DFT results

Crystal, Symmetry, Case, Method, Remark, Result, measured
SbAlF6, R-3, -, WC, without LO-TO splitting, top optical phonon 562 cm⁻¹, -
NbCo3, P63mc, -, vdW-DF2, -, energy of formation -0.1 eV per atom, "NbCo3 (phase not stated): formation enthalpy = -14.1 kcal/mol, or -0.153 eV/atom (298 K)"
ScPd2Zn, I4/mmm, -, r²SCAN, -, plasma frequency 4.95 eV; rms Fermi velocity 6.28 ×10⁵ m/s; resistivity times mean free path 13.2 ×10⁻¹⁶ Ω m²; lowest plasma frequency 3.60 eV; highest plasma frequency 6.89 eV; resistivity times mean free path along best axis 6.61 ×10⁻¹⁶ Ω m², -
RbFeO2, P21, -, r2SCAN+U, -, net moment 0.0 μB per atom, -
Ba2Pt3CuSi4, P-4m2, -, r²SCAN, -, theoretical band gap 0.0 eV, -
delafossite AgRhO2, R-3m, at 600 K, r²SCAN, -, lattice thermal conductivity (a) 30 W/(m K); lattice thermal conductivity (b) 30 W/(m K); lattice thermal conductivity (c) 16 W/(m K), -
LiCuP2O6, C2/c, -, r²SCAN, -, energy above hull 69 meV/atom; cohesive energy 4.98 eV/atom; density 3.17 g/cm³, -
PbReO4F, C2/m, -, r2SCAN+rVV10, -, mean electron mass 2.30 electron masses, -
SrInTaO5, C2/c, -, r²SCAN, -, electronic permittivity 3.98; ionic permittivity 61.2; refractive index 1.99; birefringence 0.062; reflectance below the gap 0.110; electronic polarisability 14.2 Å³ per formula unit, -
SrMg3SnN4, Cm, -, r²SCAN, -, largest shear thickness coupling k2 8.6 %; largest clamped film e31f 1.10 C/m²; largest harvesting figure 7.6 GPa, -
TlHgCl3, Pnma, on the r2SCAN+rVV10 structure, DD-RSH-CAM with spin-orbit coupling, -, theoretical band gap 4.3 eV, "band gap = 2.74 eV (single crystal, 292 K, optical absorption edge)"
TlMoCl6, R-3m, -, r2SCAN+U+rVV10, -, electron density of states mass 7.7 m_e; effective density of conduction states at 300 K 5.4e+20 per cm³; distance to the next conduction band of its spin 0.00 eV; distance to the conduction bottom of the other spin 0.76 eV; hole mass 1.5 m_e; hole density of states mass 1.4 m_e, -
Sr2PtCuN, P4/mmm, -, r²SCAN, -, states at the Fermi level per eV per atom of its element (Sr 4d) 0.14; states at the Fermi level per eV per atom of its element (Pt 5d) 0.012; states at the Fermi level per eV per atom of its element (Cu 3d) 0.20; states at the Fermi level per eV per atom of its element (N 2p) 0.37, -
BaIr4In6, I-42m, -, r²SCAN, -, interband ε2 (3 eV) 11; interband ε2 (5 eV) 8.8, -
Sn2Ge2STe2Se, Pm, -, r²SCAN, -, theoretical band gap 0.6 eV, -
LaNi5B2, Immm, -, r²SCAN, -, bulk modulus 167 GPa, -
InTaO4(010)/Ir(001) interface, -, -, r2SCAN+rVV10, -, spacing 2.00 Å, -
Cs2Pa3OsO12, R-3m, -, r²SCAN, -, plasma frequency 0.25 eV; rms Fermi velocity 0.68 ×10⁵ m/s; resistivity times mean free path 615 ×10⁻¹⁶ Ω m²; lowest plasma frequency 0.19 eV; highest plasma frequency 0.27 eV; resistivity times mean free path along best axis 514 ×10⁻¹⁶ Ω m², -
Ag2In2Te3S, C2, H at an interstitial site, r2SCAN+rVV10 with HSE06 band edges, further charges may be stable, transition level above valence band (+1/-1) 0.97 eV; transition level below conduction band (+1/-1) 0.10 eV, -
Cu2SiSe3, Cmc21, -, PBEsol, -, hole mass (harmonic mean over directions) 0.596 m_e; shear modulus (Hill average) 30.85 GPa; Young's modulus (Hill average) 81.43 GPa; Poisson's ratio (Hill average) 0.320; longitudinal speed of sound in a polycrystal 4.662 km/s, -
Si3C2Ge(100), Pmn21, t_film = 9.3 Å, PET-MAD-S 1.6 (machine-learned potential), -, surface energy 1.5 J/m², -
Ni3Cu, P4/mmm, "(102) surface, ending in Ni3Cu over Ni3Cu", r²SCAN, -, work function 4.9 eV, -
ZnCN2, R-3m, -, r2SCAN+rVV10, -, volume 10 Å³ per atom, "ZnCN2 (I-42d): volume = 13.16 Å³/atom (293 K, diffraction)"
HgScAu, P-62m, -, r2SCAN+SOC, -, energy of formation -0.7 eV per atom, -
Si(110) (Fd-3m)/BiAlO3(11-20) (R3c), -, -, r2SCAN+rVV10, -, shortest distance across 1.67 Å; interface dipole 0.446 eV, -
ZrHf2CuN, P4/mmm, -, r²SCAN, -, theoretical band gap 0.0 eV, -
Rh2Nb4O15, C2/c, -, r²SCAN, -, net moment 0.0 μB per atom, -
VGe2, I4/mmm, -, HSE12s+SOC, -, lowest optical phonon at the zone centre (negative if imaginary) 166.4 cm⁻¹, -
BaAu3Ge(001), P4/nmm, terminated by half a layer of Ba over Au, r²SCAN, -, outer atoms move out from slab middle (Ba) -0.49 Å, -
IrPTe, P21/c, -, r²SCAN, without LO-TO splitting, top optical phonon 425 cm⁻¹, -
C14H10CoN6O4, Cc, -, r2SCAN+rVV10, -, elastic constant (C44) 4.8 GPa; elastic constant (C55) 6.1 GPa; elastic constant (C66) 12.0 GPa; elastic constant (C15) 2.8 GPa; elastic constant (C25) -1.5 GPa; elastic constant (C35) 2.7 GPa, -
CaCuP2O7, P21/c, at 300 K, r²SCAN, -, cubic forces at classical thermal displacements percent of harmonic 14; four phonon percent of heat carrying phonons scattering 6; tunnelling percent of conductivity 18, -